Values from experiment

Researchers measured SmEuCuS3 (Pnma, Z = 4, X-ray powder diffraction) and found that its cell volume V is 529.6 Å³, or 22.07 Å³ per atom.

Researchers measured TlLuTe2 (α-NaFeO2 type, R-3m, hexagonal axes, 12 atoms per cell) and found that its cell volume V is 408.6 Å³, or 34.05 Å³ per atom.

Researchers measured FeSeO3F (P21/c, Z = 4, 293 K, diffraction) and found that its cell volume V is 307.5 Å³, or 12.81 Å³ per atom.

Researchers measured H2O2 (tetragonal, P41212, 16 atoms per cell, below -0.9 C) and found that its cell volume V is 131.9 Å³, or 8.24 Å³ per atom.

When Ca3Al7Ag2 (R-3m, hexagonal axes, Z = 3, diffraction) is measured, the cell volume V is 731.2 Å³, or 20.31 Å³ per atom.

When Mn2Hg5 (P4/mbm, 14 atoms per cell) is measured, the cell volume V is 285.5 Å³, or 20.39 Å³ per atom.

Researchers measured CdTiO3 (ilmenite, R-3, hexagonal axes, Z = 6, low-temperature form) and found that its cell volume V is 355.5 Å³, or 11.85 Å³ per atom.

Researchers measured ZrH16C6N2Cl4 (Pna21, Z = 4, 203 K, diffraction) and found that its cell volume V is 1354 Å³, or 11.67 Å³ per atom.

Researchers measured YAg (Pm-3m, 2 atoms per cell, diffraction) and found that its cell volume V is 47.4 Å³, or 23.70 Å³ per atom.

Researchers measured H3C3NO (Pca21, 64 atoms per cell, 293 K, diffraction) and found that its cell volume V is 612.8 Å³, or 9.58 Å³ per atom.

When TlYbS2 (hexagonal beta-RbScO2 type, P63/mmc, 8 atoms per cell, single crystal, 273 K, single-crystal X-ray diffraction) is measured, the cell volume V is 205.9 Å³, or 25.74 Å³ per atom.